HSE run on tetragonal ScSnTe (scandium tin telluride) (space group P4/nmm) finished: volume = 25.1 Å³/atom
r2SCAN+D3(BJ) run on triclinic C2H6N10S2 (space group P-1), pressurized to 6 GPa finished: volume = 8.8 Å³/atom
r2SCAN+rVV10 run on monoclinic Ta2SiTe4 (space group P2_1/c) finished: volume = 25.7 Å³/atom
r2SCAN+rVV10 run on tetragonal NaReO2F4 (space group P-42_1m) finished: volume = 13.8 Å³/atom
r2SCAN+U run on monoclinic Ag2ZnMnO4 (silver zinc manganese oxide) (space group P2/m) finished: volume = 12.0 Å³/atom
r²SCAN run on tetragonal Zr21S8 (zirconium sulfide) (space group I4/m) finished: volume = 19.8 Å³/atom
r²SCAN run on tetragonal Cd2SnSiP4 (space group I-4) finished: volume = 23.3 Å³/atom
HSEsol run on monoclinic LiBO2 (space group P2_1/c) finished: volume = 9.1 Å³/atom [lab value: volume = 9.26 Å³/atom (diffraction)]
r2SCAN+U run on Ca2MnVO6 (space group P-1) finished: volume = 10.9 Å³/atom
r²SCAN run on monoclinic CdSnGeO5 (space group C2/c) finished: volume = 12.7 Å³/atom
BEEF-vdW run on monoclinic Sn9Ge3Si8 (space group C2) finished: volume = 28.0 Å³/atom
r²SCAN run on hexagonal Ta-Pd-Ga compound Ta2PdGa3 (space group P6_3/mmc) finished: volume = 15.2 Å³/atom